{"compound": "Fe6SiN2", "space_group": "P-31m, #162", "system": "15 GPa", "method": "SOGGA", "total magnetic moment per atom [μB per atom]": 0.83}
{"compound": "SbAlCl6", "space_group": "C2/m", "method": "HSE06+D3", "volume [A^3/atom]": 32.2}
{"compound": "SrPdSb2", "space_group": "Cmcm", "system": "(001) surface, ending in SrPdSb2 over SrPdSb2", "method": "r²SCAN+rVV10", "electron work function [eV]": 4.01}
{"compound": "TaI2Br2", "space_group": "Immm, #71", "method": "r²SCAN+rVV10 shifted to the HSE06 gap", "calculated absorption onset energy minus bandgap [eV]": 0.58, "direct absorption edge (α = 10 μm⁻¹) [eV]": 2.66, "direct optical absorption coefficient α at λ = 589 nm [per μm]": 0.32, "ideal solar conversion efficiency of a 0.5 micron thick PV cell without phonon-assisted absorption [%]": 15.6}
{"compound": "GeSb2Se4", "space_group": "R3m, #160", "method": "HSE06 with spin–orbit coupling", "largest eigenvalue of the hole effective mass tensor [m_e]": 0.27, "mh* (DOS) [m_e]": 0.33, "effective density of states at the valence band edge at room temperature [cm⁻³]": 4.8e+18}
{"compound": "KRh2Se4", "space_group": "P2/m", "method": "r²SCAN+rVV10", "Fermi-level DOS projected onto Rh 4d orbitals (per eV per Rh atom)": 1.01, "Fermi-level DOS projected onto Se 4p orbitals (per eV per Se atom)": 0.82}
{"compound": "wurtzite CdTe", "space_group": "P63mc", "system": "+2% biaxial strain in the (11-20) plane", "method": "SevenNet-l3i5 (machine-learned potential)", "remark": "without LO-TO splitting", "top zone-centre optical mode [cm⁻¹]": 127, "lab value": "unstrained CdTe (F-43m): highest zone-centre phonon 141 cm⁻¹ (Raman scattering)"}
{"compound": "BeCd7S7Se", "space_group": "R3m, #160", "method": "SevenNet-l3i5 (machine-learned potential)", "elastic stiffness coefficient c44 [GPa]": 12.75, "Voigt-Reuss-Hill Poisson ratio ν_VRH": 0.376, "polycrystalline longitudinal sound velocity [km s⁻¹]": 3.991, "isotropic aggregate VS [km s⁻¹]": 1.780, "Debye temperature ΘD from the average sound velocity [K]": 204.1}
{"compound": "zinc molybdenum oxide Zn2MoO5", "space_group": "Pna21, #33", "method": "r²SCAN", "formation energy [eV atom⁻¹]": -1.86}
{"compound": "a-Ta2O5-TiO2-Sc2O3 (40.9 mol% Ta2O5 and 5.1 mol% Sc2O3, balance TiO2)", "method": "r²SCAN+rVV10", "remark": "a learned potential made the glass", "minimum thermal conductivity κ_min at room temperature from the Cahill model [W/(m K)]": 0.86, "high-temperature amorphous limit of thermal conductivity (Cahill–Pohl) [W/(m K)]": 0.94, "longitudinal acoustic (LA) sound velocity vLA [km s⁻¹]": 4.41, "transverse acoustic velocity [km s⁻¹]": 2.45}
{"compound": "barium yttrium rhodium oxide Ba3YRhO6", "space_group": "R-3c, #167", "method": "r²SCAN with spin–orbit coupling", "VB spin splitting [meV]": 0.00, "valence-band spin-splitting strength αv [eV Å]": 0.00, "conduction-band spin splitting [meV]": 0.00, "conduction band spin splitting parameter αc [eV Å]": 0.00}
{"compound": "NaTaF6 (sodium hexafluorotantalate)", "space_group": "Fm-3m, #225", "system": "under biaxial strain of +3% in the (111) plane, other dimensions fixed", "method": "HSE06+BSE", "exciton binding energy (lowest direct state) [eV]": 4.720, "energy of the first bright exciton [eV]": 5.168, "BSE refractive index at 589 nm": 1.434}
{"compound": "Si0.625Ge0.3125Sn0.0625/Si0.96875Sn0.03125 on Si0.75Ge0.25(001)", "method": "HSE06 with spin–orbit coupling", "ΔEc (Si0.96875Sn0.03125 relative to Si0.625Ge0.3125Sn0.0625) [eV]": -0.179, "ΔEv (Si0.625Ge0.3125Sn0.0625 relative to Si0.96875Sn0.03125) [eV]": 0.373, "calculated band gap Eg of Si0.625Ge0.3125Sn0.0625 [eV]": 0.788, "calculated band gap Eg of Si0.96875Sn0.03125 [eV]": 0.982}
{"compound": "TiPtP", "space_group": "P-62m", "method": "r²SCAN", "average Bader charge of Ti [e]": 1.49, "average Bader charge of Pt [e]": -0.84, "average Bader charge of P [e]": -0.66}
{"compound": "intermetallic La2Pd3Cu2", "space_group": "Cmcm, #63", "method": "r²SCAN", "ρλ figure of merit along the worst transport axis [×10⁻¹⁶ Ω m²]": 32.0}
{"compound": "SrZnOS", "space_group": "P63mc", "method": "r²SCAN shifted to the HSE06 gap", "refractive index for 589 nm light polarised normal to the c axis": 2.18, "refractive index along the c axis at 589 nm": 2.02}
{"compound": "HfP2 (hafnium diphosphide)", "space_group": "P6/mmm, #191", "method": "rev-vdW-DF2", "lowest Γ-point phonon frequency excluding acoustic modes (imaginary reported as negative) [cm⁻¹]": 88.84}
{"compound": "NdMn2Si2", "space_group": "I4/mmm", "method": "r²SCAN", "number of electrons in occupied 5d states per Nd atom": 2.4, "centre of gravity of the occupied Nd 5d states with respect to the Fermi energy [eV]": -2.93, "number of electrons in occupied 3d states per Mn atom": 5.6, "centre of gravity of the occupied Mn 3d states with respect to the Fermi energy [eV]": -3.17, "number of electrons in occupied 3p states per Si atom": 3.2, "centre of gravity of the occupied Si 3p states with respect to the Fermi energy [eV]": -3.34}
{"compound": "ordered Cd0.5Zn0.5O", "space_group": "P3m1, #156", "method": "r²SCAN, at 0 K, by one route", "spontaneous polarization [μC/cm2]": 59.2}
{"compound": "perovskite BaZrS3", "space_group": "Pnma", "method": "r²SCAN+rVV10", "average on-site harmonic force constant for barium [N/m]": 60, "average on-site harmonic force constant for zirconium [N/m]": 162, "average on-site harmonic force constant for sulfur [N/m]": 103}
{"compound": "AuRhTe4", "space_group": "P2/m", "method": "r²SCAN+rVV10", "density of states at the Fermi energy [per eV per atom]": 0.22}
{"compound": "C6H18N4O6", "space_group": "P21/c, #14", "method": "r²SCAN+rVV10", "E_above_hull [meV atom⁻¹]": 338, "cohesive energy Ec [eV atom⁻¹]": 4.01, "ρ [g/cm³]": 1.47}
{"compound": "Ti2OF5", "space_group": "Imm2, #44", "method": "r²SCAN+U", "ρ [g/cm³]": 3.05}
{"compound": "amorphous Si90Y10 oxynitride with 63% N", "method": "r²SCAN+rVV10", "remark": "a learned potential made the glass", "harmonic lattice specific heat CV at 100 K [kJ/(kg K)]": 0.187, "harmonic lattice specific heat CV at 150 K [kJ/(kg K)]": 0.323, "harmonic lattice specific heat CV at 200 K [kJ/(kg K)]": 0.446, "harmonic lattice specific heat CV at 250 K [kJ/(kg K)]": 0.553, "harmonic lattice specific heat CV at room temperature [kJ/(kg K)]": 0.642, "harmonic lattice specific heat CV at 400 K [kJ/(kg K)]": 0.777}
{"compound": "Zr4CN3", "space_group": "R-3m, #166", "system": "6 GPa", "method": "r²SCAN", "remark": "without LO-TO splitting", "top zone-centre optical mode [cm⁻¹]": 612}
{"compound": "NaSrRuO4", "space_group": "I4mm", "method": "r²SCAN", "E_above_hull [meV atom⁻¹]": 47, "cohesive energy Ec [eV atom⁻¹]": 4.84, "ρ [g/cm³]": 5.00}
{"compound": "Os2Si3 (osmium sesquisilicide)", "space_group": "Pbcn, #60", "method": "MS2", "volume [A^3/atom]": 13.9, "lab value": "volume 13.74 Å³/atom (diffraction)"}
{"compound": "BiGaO3", "space_group": "Pcca", "method": "r²SCAN", "optical dielectric constant calculated with r2SCAN": 4.78}
{"compound": "CdAg2SiSe4", "space_group": "I-42m, #121", "system": "hole carriers", "method": "HSE06 with spin–orbit coupling", "Seebeck coefficient at 900 K and a carrier concentration of 1e+18 cm⁻³ [uV/K]": 732, "Seebeck coefficient at 900 K and a carrier concentration of 1e+19 cm⁻³ [uV/K]": 535, "Seebeck coefficient at 900 K and a carrier concentration of 1e+20 cm⁻³ [uV/K]": 338, "Seebeck coefficient at 900 K and a carrier concentration of 1e+21 cm⁻³ [uV/K]": 155}
{"compound": "potassium lanthanum tin sulfide K2La2SnS6", "space_group": "C2/m, #12", "method": "r²SCAN+rVV10", "⟨V_Bader⟩(K) [Å3]": 22.3, "⟨V_Bader⟩(La) [Å3]": 21.4, "⟨V_Bader⟩(Sn) [Å3]": 15.2, "⟨V_Bader⟩(S) [Å3]": 34.9}
{"compound": "P42/mnm RuO2(100) on Fm-3m Al(111), fit 4", "method": "r²SCAN+rVV10", "work of separation (WoS) [J m⁻²]": 5.14, "shortest interatomic distance across the interface [Å]": 1.77, "Φ(RuO2) − Φ(Al) [eV]": 1.81}
{"compound": "neodymium cadmium germanide Nd2CdGe2", "space_group": "P4/mbm, #127", "method": "r²SCAN", "bulk modulus [GPa]": 74}